Computed values

When CsCo2Se2 (space group No. 139) is calculated with DFT-r2SCAN, the incompressibility is 40 GPa.

We ran DFT-r2SCAN on AgScS2 (space group P-3m1) and found that its incompressibility is 78 GPa.

We ran DFT-r2SCAN on La2Pd6Sb (space group R-3m) and found that its incompressibility is 111 GPa.

When SrPtP (space group No. 198) is calculated with DFT-r2SCAN, the incompressibility is 95 GPa.

When LiYSiO4 (space group P21/c) is calculated with DFT-r2SCAN, the incompressibility is 120 GPa.

When Mo3Ru4Al (space group No. 65) is calculated with DFT-PBEsol, the incompressibility is 281 GPa.

We ran DFT-r2SCAN on CaSc3Rh4 (space group R-3m) and found that its incompressibility is 125 GPa.

When Sn3NO4F3 (space group R3) is calculated with SevenNet-0 (machine-learned potential), the incompressibility is 13 GPa.

We ran DFT-r2SCAN on ZrIrCuAl (space group No. 216) and found that its incompressibility is 179 GPa.

We ran r²SCAN+rVV10 on rock-salt HfC (space group Fm-3m) and found that its incompressibility is 250 GPa. In experiments on HfC (Fm-3m), the bulk modulus is 242 GPa (room-temperature experiment of Brown et al. 1966).

We ran DFT-r2SCAN on Li4Mg4Pt2Au2In3Al (space group No. 35) and found that its incompressibility is 83 GPa.

When ScFe4Al (space group F-43m) is calculated with DFT-r2SCAN, the incompressibility is 102 GPa.

We ran r²SCAN+U on Cr4Sn3(BP3O12)(PO4)5 (space group No. 8) and found that its incompressibility is 47 GPa.

We ran r²SCAN+U on clinopyroxene CoGeO3 and found that its incompressibility is 136 GPa.

We ran DFT-r2SCAN on Y5Mg3 (space group P4/mmm) and found that its incompressibility is 43 GPa.

When cinnabar-type HgO is calculated with r²SCAN+rVV10, the incompressibility is 46 GPa. When HgO (Pnma) is measured, the bulk modulus is 44 GPa.

When wurtzite-derived Zn2PN3 is calculated with DFT-r2SCAN, the incompressibility is 195 GPa.

We ran r²SCAN+rVV10 on SrCaTeSe (space group No. 160) and found that its incompressibility is 44 GPa.

When CaAuMgSi2 (space group No. 119) is calculated with DFT-PBEsol, the incompressibility is 80 GPa.

When Zr8Ru3Zn (space group No. 123) is calculated with DFT-r2SCAN, the incompressibility is 132 GPa.

When Heusler Co2NbAl (space group No. 225) is calculated with DFT-r2SCAN, the incompressibility is 201 GPa.

When foordite SnNb2O6 is calculated with DFT-r2SCAN, the incompressibility is 112 GPa.

When SrAg4Bi (space group No. 216) is calculated with DFT-r2SCAN, the incompressibility is 66 GPa.

We ran DFT-r2SCAN on CaMgAg2Ga2 (space group No. 164) and found that its incompressibility is 60 GPa.

When Mn2TiSe6 (space group C2/m) is calculated with r²SCAN+rVV10, the incompressibility is 33 GPa.

We ran DFT-r2SCAN on Ca3Ti2VN6 (space group P21/m) and found that its incompressibility is 134 GPa.

We ran r²SCAN+U on NiRuSbO6 (space group No. 65) and found that its incompressibility is 202 GPa.

We ran DFT-r2SCAN on Bi2Ti3(PO4)6 (space group R3) and found that its incompressibility is 60 GPa.

When Fr2AsOF5 (space group No. 107) is calculated with DFT (LDA), the incompressibility is 24 GPa.

When Ba2PdSe (space group R-3m) is calculated with DFT-HSE06, the incompressibility is 36 GPa.

We ran DFT-r2SCAN on Sr2MnZrS5 (space group No. 36) and found that its incompressibility is 44 GPa.

We ran MACE-MPA-0 (machine-learned potential) on CoAuAg4Sn6 (space group No. 164) and found that its incompressibility is 60 GPa.